monoclinic NaSbS2 by MS2 => volume 23.8 Å³ per atom [lab value: NaSbS2 (P-1): volume 23.95 Å³/atom (diffraction)]
intermetallic NbAg (P4/mmm) by DFT (r2SCAN) => volume 17.3 Å³ per atom
Ni2NbGa (P63/mmc) by DFT (r2SCAN) => volume 13.4 Å³ per atom
Sn3O (R32) by DFT-PBEsol => volume 22.0 Å³ per atom
intermetallic VRh2Ir (Ama2) by DFT-PBEsol => volume 13.3 Å³ per atom
lanthanum actinium chromium oxide LaAc3Cr4O12 (Pm) by r²SCAN+U => volume 12.2 Å³ per atom
cesium silver fluoride CsAgF3 (I4/mcm) by DFT-PBEsol => volume 17.1 Å³ per atom [lab value: volume 17.94 Å³/atom (diffraction)]
ScTi4C4O (I4/m) by DFT (r2SCAN) => volume 10.4 Å³ per atom
MoPt2 (I4/mmm) by DFT (r2SCAN) => volume 15.2 Å³ per atom [lab value: MoPt2 (Immm): volume 14.77 Å³/atom (diffraction)]
YOI (P4/nmm) by r²SCAN+rVV10 => volume 23.6 Å³ per atom
lithium zirconium sulfide Li2ZrS3 (C2/m) by DFT (r2SCAN) => volume 18.0 Å³ per atom
HgZnSSe (R3m) by DFT (r2SCAN) => volume 24.3 Å³ per atom